compound, space group, system, measured, functional, remark, result
AgLaCaTeSe₂, "Cmcm, #63", -, -, r2SCAN+rVV10, -, selenium electric field gradient (Vzz) 11.7 ×10²¹ V/m²; selenium electric field gradient (EFG) asymmetry parameter 0.17
BaNiP₂O₈, "P3̄, #147", -, -, r2SCAN+U, -, per-atom electron population of the occupied Ba(5p) states 6.0; Ba 5p-band center vs. VBM (occupied states) -9.80 eV; per-atom electron population of the occupied Ni(3d) states 7.9; Ni 3d-band center vs. VBM (occupied states) -3.75 eV; per-atom electron population of the occupied P(3p) states 1.0; P 3p-band center vs. VBM (occupied states) -4.70 eV
SrAgSeF, P4/nmm, at 300 K, -, r²SCAN, -, median heat-carrier speed in the most thermally conductive direction 1.3 km/s; median relaxation time of heat-carrying phonons along the highest-κ direction 1.2 ps
OsTm₄PrTe₄, "Cm, #8", -, -, r2SCAN+rVV10, -, volumetric mass density 8.76 g/cc; DOS(EF) 0.254 per eV per atom
BaAs3, C2/m, -, -, r2SCAN+rVV10, -, bulk modulus B0 43 GPa
Y4BiSe3, Cmmm, -, -, r2SCAN+rVV10, -, bismuth electric field gradient (Vzz) -2.30 ×10²¹ V/m²; bismuth electric field gradient (EFG) asymmetry parameter 0.83; modulus of the bismuth nuclear quadrupole coupling e²Qq/h 23.5 MHz; highest Bi NQR frequency 3.68 MHz
Sr2Ir3Sn, R-3m, -, -, r²SCAN, -, optical absorption per unit volume of a small spherical particle in water between 400 and 700 nm 24 μm²/μm³; optical absorption per unit volume of a small spherical particle in water between 700 and 1350 nm 4.0 μm²/μm³
FeRhSe4, P21/c, -, -, r²SCAN, -, density of states at the Fermi level 0.25 per eV per atom
Sn₂In₂Au₃, "C2/m, #12", -, -, r²SCAN, -, per-atom electron population of the occupied Sn(5s) states 1.7; DOS-weighted average of E − EF over occupied Sn 5s states -7.01 eV; per-atom electron population of the occupied Sn(5p) states 2.5; DOS-weighted average of E − EF over occupied Sn 5p states -3.39 eV
Ga2TeSe2, P1, +1.2% biaxial strain in the (001) plane, -, r²SCAN, -, me* 0.18 m_e
Cd₃Tl₃Zr, "R3̄m, #166", 1:1 superlattice, -, r²SCAN, -, V/N 25.4 Å3/atom
titanium dioxide, "C2/m, #12", -, TiO2 (P42/mnm): volume = 10.40 Å³/atom (diffraction), HSE06, -, V/N 11.6 Å3/atom
Zn₂LaPN₄, "I4̄2m, #121", -, -, r2SCAN shifted to the HSE06 gap, -, ordinary refractive index at 589 nm 2.49; refractive index along the c axis at 589 nm 2.39
In2GaAl2Sb5, I-4m2, -, -, r²SCAN, doubtful, static relative permittivity 14.7
Al₃AgSr₂, "Cm, #8", -, -, r²SCAN, -, first-neighbor distance r(Ag–Al) 2.74 angstrom; closest Al–Al contact distance 2.75 angstrom; first-neighbor distance r(Sr–Al) 3.24 angstrom; first-neighbor distance r(Sr–Ag) 3.27 angstrom
Cd4MgHgSe4Te2, Pmm2, at 3 GPa, -, HSE06, -, calculated energy gap 1.26 eV
RuCoLaSi₂, "I4̄m2, #119", -, -, r²SCAN, -, per-atom electron population of the occupied Ru(4d) states 7.5; DOS-weighted average of E − EF over occupied Ru 4d states -2.84 eV; per-atom electron population of the occupied Si(3p) states 2.8; DOS-weighted average of E − EF over occupied Si 3p states -3.41 eV
CsPuBS4, P-1, -, -, HSE06, -, calculated Eg (direct) 1.36 eV
Mn3Fe2Co2, R-3m, "(11-20) surface, 4.8 Å film", -, HISS, doubtful, workfunction 4.32 eV
Pd₉CoCr₂, "P4/mmm, #123", -, -, r²SCAN, -, cobalt electric field gradient (Vzz) 0.96 ×10²¹ V/m²; cobalt electric field gradient (EFG) asymmetry parameter 0.00; modulus of the cobalt nuclear quadrupole coupling e²Qq/h 9.70 MHz; highest Co NQR frequency 2.08 MHz
ordered SrMg₀.₅Zn₂.₅, "Cmcm, #63", -, -, r²SCAN, -, "L* 86; redness (a*) 1; CIELAB b* (+ yellow, − blue) 8; CIELAB chroma C* 8"
TaSb₂N₃, "P4/mmm, #123", -, -, MACE-MPA-0 (machine-learned potential), without LO-TO splitting, highest Γ-point phonon frequency 411 cm⁻¹
Hf2TaSe4Te2, C2/m, "sheet, 2 layers", -, SCAN+rVV10, -, density of states within about 0.2 eV of the Fermi energy 0.354 states/eV per atom
Fr₃KTe₂O₆, "P3̄m1, #164", -, -, r2SCAN+rVV10, -, heat of formation -1.64 eV per atom